DFT results

* TaB (space group Cmcm, No. 63): MS-B86bl volume 11.2 Å³/atom [measured: volume = 11.21 Å³/atom (diffraction)]
* CsRb2FeCl5 (space group I4/mcm, No. 140): r2SCAN+U+rVV10 electrons per atom (filled shells, Cs 5p) 6.0, band centre from the valence band top (filled shells, Cs 5p) -6.99 eV, electrons per atom (filled shells, Rb 4p) 6.0, band centre from the valence band top (filled shells, Rb 4p) -9.58 eV, electrons per atom (filled shells, Fe 3d) 6.2, band centre from the valence band top (filled shells, Fe 3d) -3.62 eV
* ScTiSi2 (space group Amm2, No. 38): r2SCAN meta-GGA bulk modulus 126 GPa
* Pd8Se2S (space group C2/m, No. 12): r2SCAN meta-GGA permittivity at 633 nm (ε1) -2.0, permittivity at 633 nm (ε2) 20
* KHf2PbO6 (space group C2/c, No. 15): MACE-MPA-0 (machine-learned potential) (remark: without LO-TO splitting) highest zone-center phonon 712 cm-1
* C14H9CuN6S (space group P-1): r2SCAN+rVV10 elastic constant (C11) 32.5 GPa, elastic constant (C12) 14.1 GPa, elastic constant (C13) 13.2 GPa, elastic constant (C22) 54.3 GPa, elastic constant (C23) 17.6 GPa, elastic constant (C33) 19.0 GPa
* arsenopyrite-type RuSbTe (space group P21/c, No. 14): r2SCAN meta-GGA elastic constant (C46) -22.1 GPa
* Sc3Pd2Au2 (space group C2/m, No. 12): r2SCAN meta-GGA field gradient Vzz (Pd) -1.87 ×10²¹ V/m², quadrupole coupling size (Pd) 29.9 MHz, highest NQR line (Pd) 8.94 MHz
* kesterite AgCuZnSnSe4, Ge atom occupying a Sn lattice site, site fraction 1/4: r2SCANh (remark: doubtful) calculated widest gap near the Fermi level 0.824 eV [measured: AgCuZnSnSe4 (alloy, I-4): band gap = 1.12 eV (film)]
* Hf8NiPd (space group P4/mmm, No. 123), +2% strain applied along the [110] axis: r2SCAN meta-GGA density of states within about 0.2 eV of the Fermi level 0.917 states/eV per atom, energy relative to the unstrained cell 2.700 meV/atom, uniaxial stress, positive in tension 2.107 GPa
* K2NaPbF8 (space group P2/m, No. 10): r2SCAN shifted to the HSE06 gap refractive index at 589 nm (nearly perpendicular to the bc plane) 1.43, refractive index at 589 nm (along b) 1.46, refractive index at 589 nm (at 3° from c) 1.58
* Cu2ZnSnS4 (space group P-42c, No. 112), free carriers (electrons): HSE06 + spin-orbit coupling highest power factor over relaxation time (with a coefficient of at least 100 microvolt per K, 300 K) 1.6 ×10¹⁰ W/(m K² s), highest power factor over relaxation time (with a coefficient of at least 100 microvolt per K, 600 K) 4.5 ×10¹⁰ W/(m K² s), highest power factor over relaxation time (with a coefficient of at least 100 microvolt per K, 900 K) 19 ×10¹⁰ W/(m K² s)
* SrMoO3 (space group P-1, No. 2): r2SCAN+U distance to the next valence band of its spin 0.01 eV
* Ru5Al4Si (space group P4/mmm, No. 123): r2SCAN meta-GGA mean Bader charge (Ru) -1.83 e, mean Bader charge (Al) 2.08 e, mean Bader charge (Si) 0.79 e
* BiSbTe3 (space group C2/m): SG4 calculated band gap 0.00 eV
* Ag4SnSb (space group P4/mmm), +1.5% biaxial strain in the (110) plane: DFT (PBEsol) (remark: without LO-TO splitting) highest zone-center phonon 138 cm-1
* Ag2CuPS4 (space group I-4, No. 82), free carriers (electrons): HSE06 + spin-orbit coupling Seebeck coefficient at 900 K (doping 1e+18 per cm³) -482 μV/K, Seebeck coefficient at 900 K (doping 1e+19 per cm³) -291 μV/K, Seebeck coefficient at 900 K (doping 1e+20 per cm³) -150 μV/K, Seebeck coefficient at 900 K (doping 1e+21 per cm³) -110 μV/K
* C8H12F6N4O6S2Zn (space group P-1, No. 2): r2SCAN+rVV10 elastic constant (C45) 0.2 GPa, elastic constant (C46) -0.8 GPa, elastic constant (C56) -2.1 GPa
* BeInPO4 (space group Pna21, No. 33): r2SCAN shifted to the HSE06 gap onset of direct absorption at 1 per μm 3.69 eV, calculated onset above band gap 0.49 eV, onset of direct absorption at 10 per μm 3.78 eV, direct absorption at 589 nm 0.00 per μm, efficiency of an ideal solar cell 0.5 μm thick by direct absorption 0.5 %
* Sc8Zr2ZnHg (space group I4/mmm), +2% uniaxial strain along [110]: DFT (PBEsol) density of states within about 0.4 eV of the Fermi level 1.370 states/eV per atom, energy relative to the unstrained cell 1.941 meV/atom, uniaxial stress, positive in tension 1.330 GPa
* Pm-3m NbO(100)/Pm-3m Ti3InN(100) junction: r2SCAN+rVV10 work of separation 5.06 J/m², shortest distance across 2.14 Å, contact potential -0.300 eV
* LiGdCu2Sb2 (space group P-3m1, No. 164): r2SCAN meta-GGA (remark: the magnetic order is undecided) largest atomic moment 7.05 μB, magnetisation 0.69 T, size of the spin polarisation at Fermi level 66 %, lead of parallel spins over the best other order 3 meV per magnetic atom
* HgIn4Te3 (space group P2/c, No. 13): r2SCAN meta-GGA spread of the superconducting gap over the Fermi surface in r2SCAN 27 %, coherence length without defects in r2SCAN 184 nm, London penetration depth without defects in r2SCAN 98 nm, product of λ and the phonons' mean square energy in r2SCAN 48 meV², logarithmic mean energy of the phonons that couple in r2SCAN 6.5 meV
* Ba4CrNb3O12 (space group Im-3m, No. 229): r2SCAN+U formation energy -3.14 eV/atom